Calculations on TaMo2 (space group I4/mmm) with PBEsol yield a direction-averaged resistivity scaling figure of merit (ρ0λ) of 8.715 10⁻¹⁶ Ω m², an in-plane ρ0 × λ (⊥ c) of 8.320 10⁻¹⁶ Ω m², a ρ0λ along c of 9.628 10⁻¹⁶ Ω m², a Voigt-Reuss-Hill Poisson ratio ν_VRH of 0.304, a longitudinal wave speed cL in a polycrystal of 5.670 km s⁻¹ and a polycrystalline shear wave velocity of 3.007 km s⁻¹.
Calculations on WMoC (space group R3m) with PBEsol yield a direction-averaged resistivity scaling figure of merit (ρ0λ) of 8.293 10⁻¹⁶ Ω m², an in-plane ρ0 × λ (⊥ c) of 7.287 10⁻¹⁶ Ω m², a ρ0λ along c of 11.45 10⁻¹⁶ Ω m², a Voigt-Reuss-Hill Poisson ratio ν_VRH of 0.306, a longitudinal wave speed cL in a polycrystal of 6.195 km s⁻¹ and a polycrystalline shear wave velocity of 3.274 km s⁻¹.
Calculations on TiWN (space group P3m1) with r2SCAN yield a direction-averaged resistivity scaling figure of merit (ρ0λ) of 9.883 10⁻¹⁶ Ω m², an in-plane ρ0 × λ (⊥ c) of 10.30 10⁻¹⁶ Ω m², a ρ0λ along c of 9.144 10⁻¹⁶ Ω m², a Voigt-Reuss-Hill Poisson ratio ν_VRH of 0.283, a longitudinal wave speed cL in a polycrystal of 6.412 km s⁻¹ and a polycrystalline shear wave velocity of 3.526 km s⁻¹.
With PBEsol, we obtain for LuAu2 (space group I4/mmm) (on the lattice of ScAu2) a direction-averaged resistivity scaling figure of merit (ρ0λ) of 14.58 10⁻¹⁶ Ω m², an in-plane ρ0 × λ (⊥ c) of 14.79 10⁻¹⁶ Ω m², a ρ0λ along c of 14.18 10⁻¹⁶ Ω m² and a Voigt-Reuss-Hill Poisson ratio ν_VRH of 0.348.
Calculations on Li₃Au (space group Fm3̄m) (-1.5% uniaxial strain along [001]) with r2SCAN (remark: doubtful: the differences between the cells may be largely numerical noise or rounding) yield a direction-averaged resistivity scaling figure of merit (ρ0λ) of 12.30 10⁻¹⁶ Ω m², an in-plane ρ0 × λ (⊥ c) of 12.29 10⁻¹⁶ Ω m² and a ρ0λ along c of 12.33 10⁻¹⁶ Ω m².
With PBEsol, we obtain for TaRu₂Al (space group P4/mmm) a direction-averaged resistivity scaling figure of merit (ρ0λ) of 25.11 10⁻¹⁶ Ω m², an in-plane ρ0 × λ (⊥ c) of 20.12 10⁻¹⁶ Ω m², a ρ0λ along c of 49.83 10⁻¹⁶ Ω m², a Voigt-Reuss-Hill Poisson ratio ν_VRH of 0.278, a longitudinal wave speed cL in a polycrystal of 5.942 km s⁻¹ and a polycrystalline shear wave velocity of 3.295 km s⁻¹.
With PBEsol, we obtain for VNbCO (space group P3m1) a direction-averaged resistivity scaling figure of merit (ρ0λ) of 15.00 10⁻¹⁶ Ω m², an in-plane ρ0 × λ (⊥ c) of 12.90 10⁻¹⁶ Ω m², a ρ0λ along c of 22.23 10⁻¹⁶ Ω m², a Voigt-Reuss-Hill Poisson ratio ν_VRH of 0.289, a longitudinal wave speed cL in a polycrystal of 7.826 km s⁻¹ and a polycrystalline shear wave velocity of 4.263 km s⁻¹.
Calculations on Ru₂CuAl (space group I4̄m2) with PBEsol yield a direction-averaged resistivity scaling figure of merit (ρ0λ) of 8.774 10⁻¹⁶ Ω m², an in-plane ρ0 × λ (⊥ c) of 8.257 10⁻¹⁶ Ω m², a ρ0λ along c of 10.03 10⁻¹⁶ Ω m², a Voigt-Reuss-Hill Poisson ratio ν_VRH of 0.360, a longitudinal wave speed cL in a polycrystal of 5.876 km s⁻¹ and a polycrystalline shear wave velocity of 2.749 km s⁻¹.
With PBEsol, we obtain for HfTiCN (space group P4/mmm) a direction-averaged resistivity scaling figure of merit (ρ0λ) of 10.24 10⁻¹⁶ Ω m², an in-plane ρ0 × λ (⊥ c) of 10.60 10⁻¹⁶ Ω m², a ρ0λ along c of 9.595 10⁻¹⁶ Ω m², a Voigt-Reuss-Hill Poisson ratio ν_VRH of 0.204, a longitudinal wave speed cL in a polycrystal of 7.448 km s⁻¹ and a polycrystalline shear wave velocity of 4.541 km s⁻¹. In experiments on HfTiCN (alloy, Fm-3m), the Poisson's ratio is 0.21 (sound velocity).
With r2SCAN, we obtain for AgCuSn₂ (space group P3̄m1) a direction-averaged resistivity scaling figure of merit (ρ0λ) of 10.17 10⁻¹⁶ Ω m², an in-plane ρ0 × λ (⊥ c) of 9.063 10⁻¹⁶ Ω m², a ρ0λ along c of 13.46 10⁻¹⁶ Ω m², a Voigt-Reuss-Hill Poisson ratio ν_VRH of 0.325, a longitudinal wave speed cL in a polycrystal of 3.739 km s⁻¹ and a polycrystalline shear wave velocity of 1.904 km s⁻¹.
Calculations on TiV₂CN₂ (space group P6̄m2) (on the lattice of TiW2CN2) with PBEsol yield a direction-averaged resistivity scaling figure of merit (ρ0λ) of 13.45 10⁻¹⁶ Ω m², an in-plane ρ0 × λ (⊥ c) of 10.84 10⁻¹⁶ Ω m² and a ρ0λ along c of 25.92 10⁻¹⁶ Ω m².
With PBEsol, we obtain for TaRhAl₂ (space group P4/mmm) a direction-averaged resistivity scaling figure of merit (ρ0λ) of 10.99 10⁻¹⁶ Ω m², an in-plane ρ0 × λ (⊥ c) of 9.712 10⁻¹⁶ Ω m², a ρ0λ along c of 14.91 10⁻¹⁶ Ω m², a Voigt-Reuss-Hill Poisson ratio ν_VRH of 0.316, a longitudinal wave speed cL in a polycrystal of 5.509 km s⁻¹ and a polycrystalline shear wave velocity of 2.855 km s⁻¹.